compound & space group & system & functional & remark & result & observed \\
\hline
C$_{7}$H$_{6}$N$_{2}$O$_{2}$S & Pna2$_{1}$ & - & r2SCAN+rVV10 & - & electron mass (along c) 1.3 m_e; electron mass (along a) 3.7 m_e; electron mass (along b) 5.5 m_e & - \\
magnesium ruthenium boride (Mg$_{2}$Ru$_{5}$B$_{4}$) & Pbam & - & r2SCAN meta-GGA & - & mean Bader basin volume (Mg) 4.9 Å³; mean Bader basin volume (Ru) 16.3 Å³; mean Bader basin volume (B) 8.0 Å³ & - \\
lanthanum vanadium nitride (La$_{2}$VN$_{3}$) & C2/c & - & r2SCAN meta-GGA & - & mean Bader charge (La) 1.71 e; mean Bader charge (V) 1.55 e; mean Bader charge (N) -1.66 e & - \\
Ni-Pt-Al compound Ni$_{2}$PtAl & P4/mmm & - & r2SCAN + spin-orbit coupling & - & orbital moments (spins along c, Pt) 0.020 μB; orbital moments (spins along a, Pt) 0.036 μB & - \\
Co-Zr-Al compound Co$_{2}$ZrAl & Fm$\bar{3}$m & (110) face & r2SCAN meta-GGA & - & work function 4.12 eV & - \\
Ir4N & Pm-3m & - & DFT (PBEsol) & - & energy of formation 0.78 eV/atom & - \\
AuCu2Sn3 & R-3 & - & HSEsol & - & calculated band gap 0.00 eV & - \\
Sc$_{2}$GeSe$_{4}$ & C2/m & - & DFT (PBEsol) & - & volume 23.6 Å³/atom & - \\
ordered MgS$_{0.25}$Te$_{0.75}$ & Amm2 & - & DFT (PBEsol) & - & transverse speed of sound in a polycrystal 1.925 km/s; elastic Debye temperature 206.7 K & - \\
Zr-Ti-Ag compound ZrTiAg & P4/mmm & - & EAM (force field) & - & lowest optical phonon at the zone centre (negative if imaginary) 69.37 cm⁻¹ & - \\
ordered Sr$_{0.5}$Ca$_{0.5}$Ag$_{2}$In & R$\bar{3}$m & - & r2SCAN meta-GGA & - & mean Bader basin volume (Sr) 20.4 Å³; mean Bader basin volume (Ca) 14.3 Å³; mean Bader basin volume (Ag) 26.3 Å³; mean Bader basin volume (In) 26.6 Å³ & - \\
TaNb(PO$_{4}$)$_{3}$ & R3c & - & r2SCAN meta-GGA & - & electrons per atom (filled shells, O 2p) 4.8; band centre from the valence band top (filled shells, O 2p) -6.49 eV & - \\
strontium magnesium neptunium oxide (Sr$_{2}$MgNpO$_{6}$) & P2$_{1}$/c & - & r2SCAN+U & - & field gradient Vzz (Sr) -4.28 ×10²¹ V/m²; field gradient's asymmetry (Sr) 0.55; quadrupole coupling size (Sr) 31.6 MHz; highest NQR line (Sr) 5.13 MHz; field gradient Vzz (Mg) 0.113 ×10²¹ V/m²; field gradient's asymmetry (Mg) 0.31 & - \\
Mg3MoP4 & Pmn21 & - & TM & - & volume 23.3 Å³/atom & - \\
MgZn4InAlO8 & R3m & - & r2SCAN meta-GGA & - & electrons' distance to the next band at their edge 1.07 eV; holes' least distance to the next band, among the states near their edge 0.00 eV; hole mass in the lightest direction 1.35 mₑ; distance from the holes' edge to the other spin's 0.00 eV; holes' distance to the next band at their edge 0.00 eV & - \\
Sc7HfO4N4 & P4/mmm & - & DFT (PBEsol) & - & density 5.82 g/cm³; energy above competing phases 39 meV/atom; states at Fermi level 0.27 per eV per atom & - \\
GeSi$_{11}$ & P3m1 & - & GFN1-xTB (tight binding) & - & volume 22.2 Å³/atom & - \\
Rb2K2ZnAs2 & R-3m & - & r2SCAN+rVV10 & - & energy above hull 6 meV/atom; cohesive energy 2.17 eV/atom; density 2.93 g/cm³ & - \\
lanthanum stannate (La$_{2}$Sn$_{2}$O$_{7}$) & Fd$\bar{3}$m & (110) face & r2SCAN meta-GGA & - & surface ionization energy 4.78 eV & - \\
Sr2Pd4SbAs3 & P-4m2 & - & HSE06 hybrid DFT & - & calculated band gap 0.00 eV & - \\
α-RhBi$_{4}$ & - & - & r2SCAN+rVV10 & - & calculated band gap 0.00 eV & RhBi4 (hexagonal): band gap = 0 eV (a metal, no gap) \\
MgRh$_{6}$Ge$_{3}$P & P$\bar{6}$m2 & - & r2SCAN meta-GGA & - & net moment 0.00 μB/atom & - \\
CaSc(BO$_{3}$)$_{2}$ & R$\bar{3}$ & - & r2SCAN meta-GGA & - & mean phonon frequency (Ca) 182 cm-1; mean phonon frequency (Sc) 200 cm-1; mean phonon frequency (B) 811 cm-1; mean phonon frequency (O) 446 cm-1 & - \\
pyrite lithium superoxide & - & (001) face, 9.6 Å thin film & DFT (PBEsol) & - & surface electron affinity 4.52 eV & - \\
C$_{14}$H$_{15}$NO$_{5}$S & Cc & - & r2SCAN+rVV10 & - & volume 8.9 Å³/atom & - \\
Ag$_{2}$SiF$_{8}$ & C2/m & - & HSE06 hybrid DFT & - & electronic permittivity 2.71; refractive index 1.65; birefringence 0.277; reflectance below the gap 0.060; electronic polarisability 12.1 Å³ per formula unit & - \\
C$_{9}$H$_{8}$INO$_{2}$S & P$\bar{1}$ & - & HSE06 hybrid DFT & - & calculated band gap 3.58 eV & - \\
Y3Pt & Pnma & - & r2SCAN+SOC & doubtful: it includes the strain energy of another functional's geometry & energy of formation -0.77 eV/atom & - \\
Y-Rh-Cu compound Y$_{3}$RhCu$_{2}$ & P$\bar{3}$m1 & - & r2SCAN meta-GGA & - & electrons per atom (filled shells, Y 4d) 2.2; band centre from the Fermi level (filled shells, Y 4d) -2.12 eV; electrons per atom (filled shells, Rh 4d) 8.4; band centre from the Fermi level (filled shells, Rh 4d) -2.39 eV; electrons per atom (filled shells, Cu 3d) 9.7; band centre from the Fermi level (filled shells, Cu 3d) -3.16 eV & - \\
titanium niobium indium carbide (TiNbInC) & P$\bar{6}$m2 & - & r2SCAN meta-GGA & - & absorption of a small sphere in water (400 to 700 nm) 12 μm²/μm³; absorption of a small sphere in water (700 to 1350 nm) 5.0 μm²/μm³ & - \\
thortveitite (Sc2Si2O7) & C2/m & temperature: 300 & r2SCAN meta-GGA & - & lattice thermal conductivity in its best direction at 300 K by the Boltzmann equation in r2SCAN 10.95 W/(m K); mean lattice thermal conductivity with one isotope of each element at 300 K by the Boltzmann equation in r2SCAN 10.01 W/(m K); share of the heat-carrying phonons' scattering that is by four-phonon collisions at 300 K by the Boltzmann equation in r2SCAN 14.2 %; free path beyond which half of the heat is carried at 300 K by the Boltzmann equation in r2SCAN 45.1 nm; lattice thermal conductivity along a at 300 K by the Boltzmann equation in r2SCAN 10.01 W/(m K); lattice thermal conductivity along b at 300 K by the Boltzmann equation in r2SCAN 9.12 W/(m K) & thermal conductivity = 9.3 W/(m K) (polycrystal, 295 K, steady-state thermoreflectance) \\
Hg2SiF6 & P-1 & - & r2SCAN+rVV10 shifted to the HSE06 gap & - & refractive index at long wavelengths 1.77; electronic permittivity 3.15; refractive index at 589 nm 1.83; birefringence at long wavelengths 0.295; birefringence at 589 nm 0.368; Abbe number 19 & - \\